Computed values

Crystal, Symmetry, Case, Theory, Remark, Result, experimental value
BaTiSi₃O₉, No. 188, -, rev-vdW-DF2, -, isotropic modulus of rigidity 57.1 GPa; isotropic modulus of elasticity E 147 GPa; Poisson's ratio of a randomly oriented polycrystal 0.286; elastic modulus C11 184 GPa; elastic modulus C12 65.7 GPa; elastic modulus C13 80.6 GPa, -
C₄H₁₂N₂NiO₆S₂, No. 14, -, r²SCAN+rVV10, -, one-dimensional r.m.s. amplitude of vibration of nitrogen atoms at 0 K 0.064 Å; one-dimensional r.m.s. amplitude of vibration of hydrogen atoms at 0 K 0.135 Å; one-dimensional r.m.s. amplitude of vibration of nickel atoms at 0 K 0.046 Å; one-dimensional r.m.s. amplitude of vibration of carbon atoms at 0 K 0.065 Å; one-dimensional r.m.s. amplitude of vibration of oxygen atoms at 0 K 0.067 Å; one-dimensional r.m.s. amplitude of vibration of sulfur atoms at 0 K 0.046 Å, -
ScGeTe, P4/nmm, "(100) surface, 9.6 Å film", AM05, doubtful, density of electronic states g(E) within roughly 0.2 eV on either side of the Fermi level 0.519 states/eV per atom, -
MoFe5Pt6, Immm, -, r²SCAN, -, ω_p 4.13 eV; root mean square (RMS) electron velocity on the Fermi surface 4.12 ×10⁵ m/s; figure of merit ρ_0λ 12.9 ×10⁻¹⁶ Ω m²; minimum unscreened plasma frequency 3.69 eV; plasma frequency along the direction where it is highest 4.54 eV; resistivity–mean free path product along the best axis 10.2 ×10⁻¹⁶ Ω m², -
Ba₆PdSb₂, No. 189, -, r²SCAN+rVV10, -, ρλ product along the least favorable axis 43.9 ×10⁻¹⁶ Ω m²; spin polarization of the current 12 %, -
FeNi₅, No. 65, -, r²SCAN, -, magnetic moment per atom 1.08 μB per atom, -
titanium(II) oxide, No. 1, -, r²SCAN+U, -, saturation magnetic polarisation J_s 0.16 T; degree of spin polarisation at the Fermi energy 91 %, -
Ni₂AuAg, No. 225, -, PBEsol, -, V/N 13.5 Å3/atom, -
InGaS3, Cmc21, (010) surface, r²SCAN+rVV10, -, surface ionization potential (IP) 7.06 eV, -
Rb₂Co₃S₄, No. 72, calculated at 300 K, r²SCAN, -, cubic-to-harmonic force ratio in percent at classical thermal displacements 24; percent of heat-carrying phonon scattering due to four-phonon processes 16; 100 × κ_C/(κ_P + κ_C) 10, -
PdSi₂, No. 225, -, PET-OMAD-S (machine-learned potential), -, isotropic aggregate V_P 5.000 km s⁻¹; shear sound speed (polycrystalline) 0.985 km s⁻¹; Debye temperature (elastic) 133.4 K, -
magnesium orthogermanate, No. 74, [001] axis strained uniaxially by +2%, r²SCAN+D3(BJ), -, V/N 10.2 Å3/atom, unstrained Mg2GeO4 (Fd-3m): volume 10.01 Å³/atom (diffraction)
YFe₂Ga₂C, No. 123, "(001) biaxial strain, ε = -1.5%", PET-OMat-S (machine-learned potential), -, lowest Γ-point phonon frequency excluding acoustic modes (imaginary reported as negative) 143.1 cm-1, -
LaIrO3, Pnma, -, Boltzmann equation in r²SCAN, -, "off-diagonal share of the lattice thermal conductivity at 300 K from r2SCAN Boltzmann transport 4.99 %; κ_L anisotropy (max/min) at 300 K from the r²SCAN phonon BTE 1.25; lowest principal lattice thermal conductivity at 300 K from the phonon Boltzmann equation with r2SCAN force constants 6.00 W/m·K; mean relative phonon linewidth at 300 K (BTE, r2SCAN) 2.26 %; average κ_L at 300 K (BTE, r2SCAN) 6.65 W/m·K", -
Ca₂Rh₃P₃, No. 71, (015) surface plane, r²SCAN, -, specific surface energy 1.08 J m-2, -
MoRh₂, No. 62, "(001) surface plane, thickness t = 8.2 Å", HISS, doubtful: it includes the strain energy of another functional's geometry, specific surface energy 3.07 J m-2, -
Cu4SnP10, R3m, interstitial H, r²SCAN with HSE06 band edges, -, ZPL position for hole capture by a center of charge 0 0.77 eV; relaxation energy for hole capture in charge state 0 0.14 eV; PL band maximum ħω_max for radiative capture of a VBM hole in charge state 0 0.63 eV; 300 K emission peak width (FWHM) for capture of a VBM hole by the 0 charge state 0.20 eV, -
rutile tin(IV) oxide, No. 136, "(110) biaxial strain, ε = +3.6%", HISS, -, calculated bandgap 3.21 eV, "unstrained SnO2 (rutile, P42/mnm): band gap 3.5 eV"
Ba₄Nb₂WO₁₂, No. 160, -, r²SCAN, -, rate of change of the band gap with pressure 10.4 meV/GPa; calculated ∂E_g/∂(ln V) -1.22 eV; calculated volume deformation potential of the minimum direct band gap -1.22 eV; bulk modulus −V(∂P/∂V) 117 GPa, -
Ba₂NiTaO₆, No. 225, -, r²SCAN+U, -, highest nuclear quadrupole resonance frequency of oxygen 1.42 MHz, -
ytterbium diiodide, No. 164, calculated at 300 K, r²SCAN+rVV10, -, median mean free path (MFP) of heat-conducting phonons 26 nm; median phonon group velocity (heat-carrying modes) 1.2 km s⁻¹; median relaxation time of heat-carrying phonons 18 ps, -
Cr2Pt9Ga, P4/mmm, -, r²SCAN, -, magnitude of the Cr spin magnetic moment with spin-orbit coupling 3.09 Bohr magnetons; net μ_spin (SOC) 6.08 μB per formula unit, -
AgIn₁₂Sn₆, No. 148, -, r²SCAN, -, ω_p 6.10 eV; root mean square (RMS) electron velocity on the Fermi surface 9.31 ×10⁵ m/s; figure of merit ρ_0λ 13.1 ×10⁻¹⁶ Ω m²; minimum unscreened plasma frequency 5.54 eV; plasma frequency along the direction where it is highest 6.37 eV; resistivity–mean free path product along the best axis 12.1 ×10⁻¹⁶ Ω m², -
HfTaAl₆, No. 123, -, r²SCAN, -, volumetric mass density 6.64 g/cc; signed distance to the hull of all other phases (positive above) 8 meV atom⁻¹; E_coh 4.88 eV atom⁻¹; density of states at the Fermi energy 0.20 per eV per atom, -
Mg2YPt2, I4/mmm, -, PBEsol, -, density of electronic states g(E) within roughly 0.2 eV on either side of the Fermi level 0.492 states/eV per atom, -
Cr2Te3, P-31c, "(0001) surface, ending in half a plane of Cr over 3 Te", r²SCAN, -, direction-averaged surface stress (tensile positive) 0.4 N/m, -
Ra₂CuMn(P₂O₇)₂, No. 1, -, HSE06, -, calculated E_g (direct) 2.62 eV; calculated E_g (with SOC) 2.60 eV, -
ZrTi₃N₄, No. 166, -, r²SCAN, -, incompressibility 282 GPa, -
TaVFe4, F-43m, -, r²SCAN, -, magnetic moment per atom 0.94 μB per atom, -
La₃SbO₃, No. 12, -, r²SCAN, -, distance to the convex hull 0.0 meV atom⁻¹; E_coh 6.35 eV atom⁻¹; volumetric mass density 6.26 g/cc; SOC-corrected formation energy -3.090 eV atom⁻¹, -
CaPuO₄, No. 166, -, PET-OMat-S (machine-learned potential), -, elastic modulus C44 77.31 GPa; Hill-averaged Poisson ratio 0.334; isotropic aggregate V_P 5.051 km s⁻¹; shear sound speed (polycrystalline) 2.522 km s⁻¹; Debye temperature (elastic) 359.5 K, -
CaIn₂P₂, No. 194, calculated at 300 K, r²SCAN, -, frequency below which phonons contribute 50% of κ_L 45 cm-1; frequency below which phonons contribute 90% of κ_L 114 cm-1, -